DFT results

We ran r²SCAN on Ce1 Np1 S4 (No. 123) and found that its volume is 23.2 A^3/atom. When Ce1 Cl8 Na2 Np1 (No. 2) is calculated with r2SCAN+U, the mean Na Bader volume is 9.6 Å³, the mean Ce Bader volume is 20.5 Å³, the mean Np Bader volume is 21.4 Å³ and the mean Cl Bader volume is 36.3 Å³. We ran r2SCAN+rVV10 with HSE06 band edges on a rhombohedral Bi(0001) contact on tetragonal BiOF(001) (remark: this method failed a lab check: a barrier's change between two metals on one substrate) and found that its Schottky barrier height for electrons is 0.940 eV and its Schottky barrier height for holes is 3.26 eV. We ran DD-r2SCANH with spin-orbit coupling on ZnCoRhO4 (P4122) and found that its DD-r²SCANH direct–fundamental gap difference Eg,dir − Eg is 0.00 eV. We ran r2SCAN with HSE06 band edges on a Mg_Y center in Al3 N4 Y1 (No. 8) (optimal growth conditions for forming the defect) (remark: Its formation energy is below zero at every Fermi level, so either the crystal takes up this defect in bulk, or a competing phase that would limit it isn't listed) and found that its formation energy (charge +1, Fermi level at VBM) is -1.07 eV, its formation energy (charge 0, Fermi level at VBM) is -0.48 eV and its formation energy (charge -1, Fermi level at VBM) is 0.72 eV. We ran LDA on F8 Na3 Ta1 (No. 15) (pressurized to 2 GPa) and found that its volume is 11.2 A^3/atom. Experiment gives F8 Na3 Ta1 (C2/c) at ambient pressure a volume of 12.42 Å³/atom (diffraction). We ran r2SCAN+rVV10 on Ir1 O6 Sn2 (No. 60) and found that its calculated VBM–CBM gap is 0.69 eV. When Mg3MnAu4 (P4/mmm) is calculated with r²SCAN, the worst-axis resistivity scaling figure of merit ρ0 × λ is 11.3 ×10⁻¹⁶ Ω m² and the spin polarization P of the electric current is 13 %. When the Mössbauer signal from 151Eu nuclei in Cr1 Eu1 O8 P2 (No. 15) is calculated with r²SCAN, the Eu isomer shift relative to EuF₃ is -3.2 mm/s. We ran r2SCAN+rVV10 on hexagonal VP(101̄0) on cubic ZnTe(110), fit 2 and found that its shortest interatomic distance across the interface is 2.36 Å and its interfacial dipole energy is 0.452 eV. We ran r2SCAN+SOC on C₁₀H₁₂BN₃O₂ (No. 7) and found that its energy separation of the spin-split valence bands is 0.00 meV and its conduction-band spin splitting is 0.00 meV. We ran r²SCAN on Fe2 Ge1 (No. 189) and found that its average QTAIM charge of Fe is 0.23 e and its average QTAIM charge of Ge is -0.45 e. When SrLaTi2O5N (Pc) is calculated with r2SCAN with the gap of HSE06, with independent particles, the imaginary refractive index k of the film at 532 nm is 0.00 and the thin-film refractive index (n) at λ = 532 nm is 2.62. We ran r2SCAN+U on Mn11 O21 Ta4 (No. 165) and found that its calculated Eg^dir is 3.08 eV and its calculated band gap with SOC is 2.82 eV. When Ag5 Br12 Cu1 (No. 2) is calculated with r2SCAN+U+rVV10, the distance to the convex hull is 15 meV/atom and the density is 5.26 g cm⁻³. We ran r2SCAN+U on Ag2 B2 Ni1 O6 (No. 12) and found that its mean Ni spin magnetic moment including the spin polarization it induces is 4 Bohr magnetons. When Be4 In1 Ir1 (No. 216) is calculated with AM05, the volume is 10.5 A^3/atom. We ran r2SCAN+U on Am1 Eu1 O6 V1 Zr1 (No. 8) and found that its electron occupation of the 5f subshell per americium atom is 6.4, its occupied Am 5f band center relative to the Fermi level is -0.78 eV, its electron occupation of the 4d subshell per zirconium atom is 1.8, its occupied Zr 4d band center relative to the Fermi level is -5.69 eV, its electron occupation of the 3d subshell per vanadium atom is 3.1 and its occupied V 3d band center relative to the Fermi level is -3.13 eV. When Si3 Sr2 Zn5 (No. 99) is calculated with r²SCAN, the unscreened Drude plasma frequency ħω_p is 4.08 eV, the minimum unscreened plasma energy over polarizations is 2.12 eV, the energy of the lowest plasmon mode is 13.39 eV, the solar absorptance αs (opaque) is 48 %, the luminous transmittance T_lum for a 10 nm thin film is 23 % and the hyperbolic spectral bandwidth Δ(ħω) is 0.51 eV. We ran r2SCAN+rVV10 on Ge₀.₂₆Si₀.₀₇Te₀.₆₇ glass (remark: a learned potential made the glass; its conductivities tend to be high) and found that its k_min(300 K) in the Cahill-Pohl model is 0.25 W/(m K), its high-temperature minimum thermal conductivity (Cahill model) is 0.25 W/(m K), its longitudinal sound velocity vl is 2.27 km s⁻¹ and its transverse sound velocity is 1.23 km s⁻¹. When Ba4 Br1 I1 P2 (No. 10) is calculated with GGA-PBEsol, the lowest q = 0 optical phonon frequency ν_opt (minus sign if imaginary) is 47.22 1/cm. When Pb1 Si1 Sn1 (No. 164) (keeping the SnGeSi lattice) is calculated with r²SCAN, the average nearest-neighbor distance is 2.512 Å and the Pb-site bond length averaged over the 4 nearest neighbours is 2.638 Å. We ran MACE-MPA-0 (machine-learned potential) on C3 Ge4 Pb1 (No. 156) and found that its lowest q = 0 optical phonon frequency ν_opt (minus sign if imaginary) is 37.97 1/cm. When As2 La6 Si1 Te3 (No. 12) is calculated with r2SCAN+rVV10, the Fermi-level density of states g(EF) in the presence of SOC is 0.39 per eV per atom. We ran r²SCAN on Ge3 V1 Y1 (No. 194) and found that its optical absorption per unit volume of a small spherical particle in water between 400 and 700 nm is 7.9 μm²/μm³ and its optical absorption per unit volume of a small spherical particle in water between 700 and 1350 nm is 2.5 μm²/μm³. When Ba3 Ir1 Na1 O6 (No. 167) is calculated with r²SCAN, the magnetization M is 0.00 Bohr magnetons per atom. When Cu6InO8 (Fm-3m) is calculated with r²SCAN, the density of states at the Fermi energy is 0.15 per eV per atom. We ran r²SCAN on Ga1 O24 P6 Sb3 (No. 146) and found that its hole eff. mass (ab plane) is 18 m0 and its hole effective mass along c is 4.2 m0. We ran r2SCAN+rVV10 on P4/mbm Hf3Si2(100) on Pmn21 WTe2(001) and found that its work of separation per unit area is 1.32 J/m^2, its shortest interatomic distance across the interface is 2.79 Å and its contact potential difference Φ(film) − Φ(substrate) is -1.27 eV. We ran r2SCAN+rVV10 on hexagonal Co(101̄0) on hexagonal Os(0001) and found that its work of separation per unit area is 4.96 J/m^2, its shortest interatomic distance across the interface is 2.43 Å and its contact potential difference Φ(film) − Φ(substrate) is -0.656 eV. We ran HSE06, on the structure from r2SCAN on O7 Sc2 Ti2 (No. 12) and found that its HSE06 electronic dielectric constant is 3.95. When Am1 Ge1 O8 P2 (No. 12) is calculated with r²SCAN, the distance to the convex hull is 89 meV/atom, the atomization energy per atom is 5.41 eV/atom, the density is 5.66 g cm⁻³ and the formation enthalpy with spin-orbit coupling is -2.413 eV/atom.